DFT results

When PdGa2 (Fm-3m) is calculated with r2SCAN, the bulk modulus is 111 GPa.

We ran r2SCAN on Ruddlesden-Popper ZrBa2O4 and found that its bulk modulus is 116 GPa.

When Mg5TiGa2 (C222) is calculated with MACE-MPA-0 (machine-learned potential), the bulk modulus is 52 GPa.

We ran r2SCAN+D3 on B2 ZnCu and found that its bulk modulus is 146 GPa. Experiment gives it a bulk modulus of 116.2 GPa (from measured elastic constants).

We ran r2SCAN+rVV10 on AuCa2P (P21/m) and found that its bulk modulus is 60 GPa.

We ran r2SCAN+rVV10 on Mg5TeSe4 (I-4m2) and found that its bulk modulus is 48 GPa.

When Ga2In6PtO8 (Fm-3m) is calculated with r2SCAN, the bulk modulus is 144 GPa.

When PaDyO4 (P4/mmm) is calculated with r2SCAN, the bulk modulus is 215 GPa.